Simulation summary

| Crystal | Symmetry | System | Method | Remark | Result | experimental value |
|---|---|---|---|---|---|---|
| Ni (001) on YAlO₃ (100) | - | - | r2SCAN+rVV10 | this method failed a lab check: a work of adhesion's change between two substrates | ideal work of separation 1.84 J/m²; Wad (capped at 2γ_metal) 1.84 J/m²; Young's contact angle 112 ° | - |
| hexagonal rubidium yttrium telluride RbYTe₂ | P6₃/mmc, No. 194 | - | GGA-PBEsol | - | minimum optical phonon frequency ω_min at the Γ point (imaginary modes negative) 29.93 cm-1; mean κ_lat (T = 300 K) 2.293 W/(m K); lattice contribution to the thermal conductivity normal to the c axis at 300 K 2.623 W/(m K); c-axis component of the lattice thermal conductivity tensor at 300 K 1.634 W/(m K); isotopically pure lattice thermal conductivity κ_pure at 300 K, averaged over x, y and z 2.316 W/(m K) | - |
| monoclinic HfO₂ | - | Hᵢ-Oᵢ complex | r²SCAN | - | E_bind (positive if bound) for Hᵢ⁺ + Oᵢ⁰ → (Hᵢ–Oᵢ)⁺ 0.24 eV; E_bind (positive if bound) for Hᵢ⁺ + Oᵢ²⁻ → (Hᵢ–Oᵢ)⁻ 1.05 eV; E_bind (positive if bound) for Hᵢ⁻ + Oᵢ²⁻ → (Hᵢ–Oᵢ)³⁻ -0.11 eV | - |
| monoclinic Ag₃(AsF₆)Cl₂ | C2/m, No. 12 | - | r²SCAN | - | electric field gradient Vzz at As -1.20 ×10²¹ V/m²; As-site field-gradient asymmetry parameter 0.59; magnitude of the As quadrupole coupling constant 9.04 MHz; position of the highest-frequency peak in the arsenic NQR spectrum 4.77 MHz; electric field gradient Vzz at Cl 7.84 ×10²¹ V/m²; Cl-site field-gradient asymmetry parameter 0.55 | - |
| tetragonal intermetallic MgZrGa₂ | P4/mmm, No. 123 | - | r²SCAN | - | enthalpy of formation -0.5 eV atom⁻¹ | - |
| trigonal intermetallic CoAg₂AuIn₂ | P3m1, No. 156 | lattice parameters set to CoAg₂CuIn₂ values | PBEsol+DMFT | - | largest screened d-shell local moment in the paramagnetic phase 1.228 μB; maximum instantaneous local moment of a d shell 1.661 μB; quasiparticle mass enhancement 1/Z 3.393 | - |
| orthorhombic barium platinum germanide BaPt₂Ge | Pmmn, No. 59 | - | r²SCAN | - | DOS at EF 0.35 per eV per atom | - |
| monolayer WS2 on W(110) | - | - | r2SCAN+rVV10 with HSE06 band edges | this method failed a lab check: a barrier's change between two contacts, against spectra | n-type barrier height 0.767 eV; p-type barrier height 1.299 eV | - |
| orthorhombic Ba₂OI₂ | Ibam, No. 72 | hole transport | r2SCAN+SOC | - | thermopower at 600 K for a doping level of 1e+18 cm⁻³ 700 uV/K; thermopower at 600 K for a doping level of 1e+19 cm⁻³ 502 uV/K; thermopower at 600 K for a doping level of 1e+20 cm⁻³ 310 uV/K; thermopower at 600 K for a doping level of 1e+21 cm⁻³ 147 uV/K | - |
| Sc4AsS2 | Cmcm | - | r²SCAN | - | enthalpy of formation -1.7 eV atom⁻¹ | - |
| tetragonal BaMnAsF | P4/nmm, No. 129 | T = 300 K | r²SCAN | - | 50% thermal conductivity accumulation frequency 54 cm-1; 90% thermal conductivity accumulation frequency 122 cm-1 | - |
| hexagonal zinc oxide ZnO | P6₃mc, No. 186 | conduction-band electrons | HSE06+SOC | - | thermopower at 900 K for a doping level of 1e+18 cm⁻³ -459 uV/K; thermopower at 900 K for a doping level of 1e+19 cm⁻³ -265 uV/K; thermopower at 900 K for a doping level of 1e+20 cm⁻³ -103 uV/K | - |
| rhombohedral Ag₂TiI₆O₁₈ | R3̄, No. 148 | - | r²SCAN | - | electric field gradient Vzz at Ag 5.85 ×10²¹ V/m²; Ag-site field-gradient asymmetry parameter 0.00; electric field gradient Vzz at Ti 0.57 ×10²¹ V/m²; Ti-site field-gradient asymmetry parameter 0.00; magnitude of the Ti quadrupole coupling constant 3.43 MHz; position of the highest-frequency peak in the titanium NQR spectrum 0.735 MHz | - |
| tetragonal AgGa₅Se₄S₄ | P4̄2m, No. 111 | - | HSE06+SOC | - | undoped conductivity σ divided by scattering time τ at 900 K 0.00083 ×10¹⁸ per Ω m s | - |
| Pbcm PbO (100)/P4₂/mnm SnO₂ (100) heterostructure, fit 2 | - | - | r2SCAN+rVV10 with HSE06 band edges | - | band offset VBM(PbO) − VBM(SnO₂) 2.60 eV; band offset CBM(PbO) − CBM(SnO₂) 2.65 eV | - |
| tetragonal iron germanide Fe₃Ge | I4/mmm, No. 139 | - | r²SCAN | - | average Bader volume per Fe atom 11.3 Å^3; average Bader volume per Ge atom 14.8 Å^3 | - |
| rhombohedral AgZnSeH | R3̄m, No. 166 | - | PET-OMAD-S (machine-learned potential) | - | volume 16 Å³ per atom | - |
| orthorhombic intermetallic Ca₂In₃ | Fdd2, No. 43 | - | r²SCAN | - | C_abs/V of a small sphere in water (400–700 nm) 19 μm²/μm³; C_abs/V of a small sphere in water (700–1350 nm) 3.9 μm²/μm³ | - |
| triclinic calcium silver fluoride Ca₂AgF₆ | P1̄, No. 2 | - | r²SCAN | - | √⟨u²⟩ per Cartesian component for Ag at 0 K 0.039 Å; √⟨u²⟩ per Cartesian component for Ca at 0 K 0.048 Å; √⟨u²⟩ per Cartesian component for F at 0 K 0.064 Å | - |
| CdI2-type ZrSe₂ | - | - | r2SCAN+SOC | The undoped crystal's own electrons and holes change the coefficient by 10 μV/K or more up to 10¹⁹ per cm³ at 600 K and up to 10¹⁹ at 900 K, and the second set's often at heavier doping and lower temperature too. Those values hang on the gap, and on giving electrons and holes the same relaxation time. r2SCAN usually makes a gap too narrow. HSE06 gives these bands a gap of 0.80 eV | intrinsic Seebeck coefficient at 300 K -4 uV/K; intrinsic Seebeck coefficient at 600 K -7 uV/K; intrinsic Seebeck coefficient at 900 K -12 uV/K | - |
| Sr5(AsO4)3F | P63/m | - | r²SCAN | - | average Bader volume per Sr atom 17.0 Å^3; average Bader volume per As atom 7.8 Å^3; average Bader volume per O atom 16.2 Å^3; average Bader volume per F atom 19.3 Å^3 | - |
| BiSbS3 | C2/m | - | r2SCAN+rVV10 shifted to the HSE06 gap | - | computed absorption onset relative to the band gap 0.28 eV; photon energy at which the direct absorption coefficient reaches 10 μm⁻¹ 1.86 eV; direct-transition absorption coefficient α(589 nm) 26 per μm; ideal solar conversion efficiency of a 0.5 micron thick PV cell without phonon-assisted absorption 24.3 % | - |
| Cs2Na2TiTe4 | C222 | - | DFT-LDA | - | computed direct band gap 1.245 eV | - |
| rhombohedral tungsten telluride WTe₂ | R3m, No. 160 | conduction-band electrons | HSE06+SOC | - | max. power factor/τ (T = 300 K) 20 ×10¹⁰ W/(m K² s); max. power factor/τ (T = 600 K) 52 ×10¹⁰ W/(m K² s); max. power factor/τ (T = 900 K) 84 ×10¹⁰ W/(m K² s) | - |
| rhombohedral magnesium mercury sulfide Mg₄HgS₅ | R3m, No. 160 | T = 300 K | r²SCAN | - | frequency at which the normalised accumulated lattice thermal conductivity for 100 nm crystallites reaches 50% 112 cm-1; frequency at which the normalised accumulated lattice thermal conductivity for 100 nm crystallites reaches 90% 182 cm-1 | - |
| Sc6RuIn5 | Cmmm | - | r²SCAN | - | volume 21 Å³ per atom | - |
| InGeP | R3m | - | r2SCAN+D3(BJ) | doubtful: it includes the strain energy of another functional's geometry | ΔE relative to P63mc 4.68 meV/atom | - |
| orthorhombic BeSiO₃ | Ibam, No. 72 | - | r²SCAN | - | average net Bader charge per Be atom 1.77 e; average net Bader charge per Si atom 3.35 e; average net Bader charge per O atom -1.71 e | - |
| In0.25Ga0.75As0.1875Sb0.8125/In0.25Al0.75As0.125Sb0.875 on GaSb(001) | - | - | HSE06+SOC | - | band offset CBM(In₀.₂₅Al₀.₇₅As₀.₁₂₅Sb₀.₈₇₅) − CBM(In₀.₂₅Ga₀.₇₅As₀.₁₈₇₅Sb₀.₈₁₂₅) 0.764 eV; band offset VBM(In₀.₂₅Ga₀.₇₅As₀.₁₈₇₅Sb₀.₈₁₂₅) − VBM(In₀.₂₅Al₀.₇₅As₀.₁₂₅Sb₀.₈₇₅) 0.276 eV; computed energy gap of In₀.₂₅Ga₀.₇₅As₀.₁₈₇₅Sb₀.₈₁₂₅ 0.335 eV; computed energy gap of In₀.₂₅Al₀.₇₅As₀.₁₂₅Sb₀.₈₇₅ 1.37 eV | - |
| GaGeSbSe | P3m1 | - | r2SCAN+rVV10 and r2SCAN | - | averaged LO-phonon energy ELO 26 meV | - |
| cubic gallium aluminum arsenide GaAl₃As₄(1 1 0) surface | P4̄3m, No. 215 | outermost layer GaAlAs₂, subsurface Al₂As₂, from the bulk band edges | r²SCAN | - | E_vac − E_VBM 5.5 eV | - |
| zircon DyVO₄ | - | - | MS2 | 4f levels left out | computed bandgap energy 3.2 eV | band gap 3.65 eV (powder, diffuse reflectance) |